LiCu3O4 (Pm-3n) | r2SCAN (remark: the magnetic order is undecided) | largest local moment 0.27 μB | Js 0.00 T | abs(P(EF)) 0.0 % | ferromagnetic stabilization energy relative to the lowest competing magnetic order -3 meV per magnetic atom
L10 CoPt (P4/mmm) | PBE | largest local moment 1.95 μB | Js 0.99 T | abs(P(EF)) 61 % | ferromagnetic stabilization energy relative to the lowest competing magnetic order 26 meV per magnetic atom [observed: ordered moment = 1.7 μB (for Co, on a powder), net moment = 1.2 μB/atom]
MnCr3N4 (P-6m2) | PBE | largest local moment 1.04 μB | Js 0.00 T | abs(P(EF)) 0.0 % | ferromagnetic stabilization energy relative to the lowest competing magnetic order -8 meV per magnetic atom
FePdF6 (P4/mmm) | r2SCAN+U | largest local moment 4.05 μB | Js 0.00 T | abs(P(EF)) 0.0 % | ferromagnetic stabilization energy relative to the lowest competing magnetic order -83 meV per magnetic atom
YCo (Pm-3m) | r2SCAN | largest local moment 1.44 μB | Js 0.00 T | abs(P(EF)) 0.0 % | ferromagnetic stabilization energy relative to the lowest competing magnetic order -19 meV per magnetic atom [observed: YCo (amorphous): saturation moment per atom = 0.3 μB (film, 4.2 K)]
UPd2Ga (Pnma) | r2SCAN | largest local moment 2.47 μB | Js 0.00 T | abs(P(EF)) 0.0 % | ferromagnetic stabilization energy relative to the lowest competing magnetic order -7 meV per magnetic atom
Cs2ZnMn2Se4 (P4_2/nnm) | r2SCAN+rVV10 | largest local moment 4.20 μB | Js 0.00 T | ferromagnetic stabilization energy relative to the lowest competing magnetic order -103 meV per magnetic atom
LiFeAs (P4/nmm) | r2SCAN | largest local moment 2.82 μB | Js 0.00 T | abs(P(EF)) 0.0 % | ferromagnetic stabilization energy relative to the lowest competing magnetic order -121 meV per magnetic atom
antiperovskite Co3CuN | PBE | largest local moment 1.31 μB | Js 0.95 T | abs(P(EF)) 77 % | ferromagnetic stabilization energy relative to the lowest competing magnetic order 40 meV per magnetic atom
Cs3Fe2Cl9 (R3m) | r2SCAN+rVV10 | largest local moment 3.91 μB | Js 0.00 T | ferromagnetic stabilization energy relative to the lowest competing magnetic order -5 meV per magnetic atom [observed: Cs3Fe2Cl9 (P63/mmc): ordered moment = 4.23 μB (for Fe, at 1.6 K, by neutron diffraction, on a powder)]
CsFeZnP2 (P2_1/c) | PBE | largest local moment 2.53 μB | Js 0.00 T | ferromagnetic stabilization energy relative to the lowest competing magnetic order -274 meV per magnetic atom
CsVI3 (P6_3/mmc) | PBE+U | largest local moment 2.69 μB | Js 0.00 T | ferromagnetic stabilization energy relative to the lowest competing magnetic order -40 meV per magnetic atom [observed: ordered moment = 1.64 μB (CsNiCl3 type, for V, neutron diffraction)]
Fe2MnSb (Fm-3m) | r2SCAN | largest local moment 3.35 μB | Js 1.71 T
SrLaCrO4 (I4mm) | PBE | largest local moment 2.17 μB | Js 0.00 T | ferromagnetic stabilization energy relative to the lowest competing magnetic order -151 meV per magnetic atom [observed: SrLaCrO4 (tetragonal K2NiF4-type layered perovskite, I4/mmm): ordered moment = 2.25 μB (single crystal, for Cr, 4 K, single-crystal neutron diffraction)]
HfFe4Al8 (I4/mmm) | r2SCAN | largest local moment 1.85 μB | Js 0.40 T | abs(P(EF)) 12 % | ferromagnetic stabilization energy relative to the lowest competing magnetic order 8 meV per magnetic atom
orthorhombic perovskite CaCoO3 (Pnma) | r2SCAN | largest local moment 2.03 μB | Js 0.00 T | abs(P(EF)) 0.0 % | ferromagnetic stabilization energy relative to the lowest competing magnetic order -10 meV per magnetic atom
Mn2O3(OH) (C2/m) | r2SCAN+U | largest local moment 3.26 μB | Js 0.00 T | ferromagnetic stabilization energy relative to the lowest competing magnetic order -27 meV per magnetic atom
Cu7O6 (R-3m) | r2SCAN | largest local moment 0.92 μB | Js 0.00 T | ferromagnetic stabilization energy relative to the lowest competing magnetic order -7 meV per magnetic atom
SrEuAs2 (P-62m) | r2SCAN+rVV10 (remark: the magnetic order is undecided) | largest local moment 6.73 μB | Js 0.68 T | abs(P(EF)) 79 % | ferromagnetic stabilization energy relative to the lowest competing magnetic order 0.0 meV per magnetic atom
Ca2CuFeO4 (Imma) | r2SCAN+rVV10 | largest local moment 3.67 μB | Js 0.00 T | ferromagnetic stabilization energy relative to the lowest competing magnetic order -103.7 meV per magnetic atom
VNi3Sb4 (P6_3/mmc) | r2SCAN | largest local moment 1.87 μB | Js 0.00 T | abs(P(EF)) 0.0 % | ferromagnetic stabilization energy relative to the lowest competing magnetic order -158 meV per magnetic atom
Li3TiCl6 (Pmma) | r2SCAN | largest local moment 0.74 μB | Js 0.00 T | ferromagnetic stabilization energy relative to the lowest competing magnetic order -16 meV per magnetic atom
Co(OH)2 (P212121) | r2SCAN | largest local moment 2.40 μB | Js 0.00 T | ferromagnetic stabilization energy relative to the lowest competing magnetic order -40 meV per magnetic atom
Mn2TeO6 (P-31c) | r2SCAN+rVV10 | largest local moment 4.18 μB | Js 0.00 T | ferromagnetic stabilization energy relative to the lowest competing magnetic order -10 meV per magnetic atom
BiMnO3 (C2/c) | r2SCAN | largest local moment 3.80 μB | Js 0.76 T | abs(P(EF)) 100 % | ferromagnetic stabilization energy relative to the lowest competing magnetic order 54 meV per magnetic atom [observed: saturation moment per atom = 0.784 μB (monoclinic distorted perovskite, magnetization); BiMnO3 (monoclinic perovskite, C2): ordered moment = 3.2 μB (for Mn, 20 K, neutron powder diffraction)]
Rb3Ni4F12 (P4/mmm) | r2SCAN | largest local moment 1.89 μB | Js 0.00 T | abs(P(EF)) 0.0 % | ferromagnetic stabilization energy relative to the lowest competing magnetic order -65 meV per magnetic atom
BaRh2 (Fd-3m) | r2SCAN | largest local moment 0.28 μB | Js 0.10 T | abs(P(EF)) 34 % | ferromagnetic stabilization energy relative to the lowest competing magnetic order 9 meV per magnetic atom
RbNaMn2N4 (R3) | r2SCAN | largest local moment 1.13 μB | Js 0.00 T | abs(P(EF)) 0.0 % | ferromagnetic stabilization energy relative to the lowest competing magnetic order -32 meV per magnetic atom
RbLiCr2O4 (R-3m) | r2SCAN+U | largest local moment 2.46 μB | Js 0.00 T | ferromagnetic stabilization energy relative to the lowest competing magnetic order -6 meV per magnetic atom
CaVO3 (C2/c) | r2SCAN | largest local moment 0.74 μB | Js 0.00 T | ferromagnetic stabilization energy relative to the lowest competing magnetic order -8 meV per magnetic atom
NaFeSe2 (Pna21) | r2SCAN | largest local moment 3.48 μB | Js 0.00 T | ferromagnetic stabilization energy relative to the lowest competing magnetic order -455 meV per magnetic atom
SrMnH3 (P4/mmm) | r2SCAN | largest local moment 3.12 μB | Js 0.00 T | abs(P(EF)) 0.0 % | ferromagnetic stabilization energy relative to the lowest competing magnetic order -11 meV per magnetic atom